Y2Re3Ir (P63/mmc) | DFT (r2SCAN) | net moment 0.00 μB/atom
MgZnO2 (C2/m), +2% uniaxial strain along [001], other dimensions held | MACE-MPA-0 (machine-learned potential) | energy relative to the unstrained cell 3.466 meV/atom | uniaxial stress, positive in tension 5.490 GPa
V2Ru4SiAs (P4/mmm) | DFT (r2SCAN) | energy of formation -0.43 eV/atom
La3Ni2B2N3 (I4/mmm) | DFT (r2SCAN) | bulk modulus 153 GPa
orthorhombic SrSnO3 (Pnma) | an optimally tuned hybrid with spin-orbit coupling | calculated band gap 4.27 eV; vs measured: band gap 3.9 eV (powder, 295 K, UV-Vis-NIR reflectance)
Ba2(O2)F2 (C2/m) | hybrid DFT (HSE06) | calculated band gap 4.48 eV
SrMnTc2O6 (Pmc21) | r2SCAN+U | largest atomic moment 4.26 μB | magnetisation 0.00 T
Ti2AuN MAX phase | r2SCAN+rVV10 | energy of formation -1.26 eV/atom
LaTiSi (I4/mmm) | DFT-PBE | largest atomic moment 0.61 μB | magnetisation 0.00 T | size of the spin polarisation at Fermi level 0.0 % | lead of parallel spins over the best other order -7 meV per magnetic atom
TaSi2C3 (I-4m2) | DFT-PBEsol | energy of formation 0.08 eV/atom
Cs3CoFeO5 (Pm) | r2SCAN+U | density 4.52 g/cm³ | energy above competing phases 39 meV/atom
CaAl2Si2-type BaCd2As2 (P-3m1) | DFT-PBEsol | density 6.365 g/cm³ | mean distance to the nearest neighbour 2.838 Å | lattice constant a 4.503 Å | lattice constant c 7.605 Å | mean distance from the Cd site to its 4 nearest neighbours 2.749 Å; vs measured: a = 4.492, c = 7.689 Å (powder X-ray diffraction)